LaPt2Zn5 (Immm, orthorhombic) by r²SCAN => energy above hull 62 meV/atom, cohesive energy 3.43 eV/atom, states at Fermi level 0.41 per eV per atom, unenhanced Sommerfeld coefficient 7.76 mJ/(mol K²), density 9.86 g/cm³, formation energy with spin-orbit coupling -0.590 eV/atom
B19 TiAu by r²SCAN => energy above hull 0.0 meV/atom, cohesive energy 4.53 eV/atom, states at Fermi level 0.77 per eV per atom, unenhanced Sommerfeld coefficient 3.62 mJ/(mol K²), density 12.05 g/cm³, formation energy with spin-orbit coupling -0.520 eV/atom
LaBi2O4I (P4/mmm, tetragonal) by r2SCAN, harmonic, at constant volume => harmonic heat capacity at 298 K by r2SCAN 175.2 J/(mol K)
Fe2B3 (P21/m), double counting: fixed, bands: pbesol, kelvin: 600 by PBEsol+DMFT at 600 K with a fixed double counting => magnetic ions' share of the states at the poorer edge of the gap by DMFT, taken as 0 if there is no gap or a wide band sets it 0.00 %, electronic heat capacity coefficient by DMFT 34.5 mJ/(mol K²)
CsCuZrSe3 (Cmcm) by PBEsol, harmonic, at constant volume => harmonic heat capacity at 298 K by PBEsol 144.0 J/(mol K)
YB (Cmcm, orthorhombic) by r2SCAN+rVV10 => energy above hull 28 meV/atom, cohesive energy 5.78 eV/atom, states at Fermi level 0.61 per eV per atom, unenhanced Sommerfeld coefficient 2.88 mJ/(mol K²), density 4.53 g/cm³
Ca3Y2Mg4 (P-3m1, trigonal) by r²SCAN => energy above hull 69 meV/atom, cohesive energy 2.39 eV/atom, states at Fermi level 0.91 per eV per atom, unenhanced Sommerfeld coefficient 19.17 mJ/(mol K²), density 2.38 g/cm³
Ni7RhPd2 (C2, monoclinic) by PBEsol+DMFT => electronic heat capacity coefficient γ 126.3 mJ/(mol K²)
MnGa4 (Im-3m, cubic), (110) plane strained biaxially by -1% by PBEsol+DMFT (remark: not the ground state) => electronic heat capacity coefficient γ 16.730 mJ/(mol K²) [experiment: MnGa4 (Im-3m): Sommerfeld coefficient 9.15 mJ/(mol K²) (at low temperatures, by relaxation calorimetry, on several crystals glued together)]
Pd8Ag (I4/mmm, tetragonal) by PBEsol+DMFT => electronic heat capacity coefficient γ 34.182 mJ/(mol K²)
Ta3CoAl2N (Fd-3m, cubic) by r²SCAN => energy above hull 0.0 meV/atom, cohesive energy 6.54 eV/atom, states at Fermi level 0.47 per eV per atom, unenhanced Sommerfeld coefficient 7.70 mJ/(mol K²), density 11.77 g/cm³, formation energy with spin-orbit coupling -0.743 eV/atom
V6Rh5Pt (Immm) by r²SCAN => energy above hull 25 meV/atom, cohesive energy 5.53 eV/atom, states at Fermi level 0.77 per eV per atom, unenhanced Sommerfeld coefficient 21.8 mJ/(mol K²), density 10.29 g/cm³, formation energy with spin-orbit coupling -0.456 eV/atom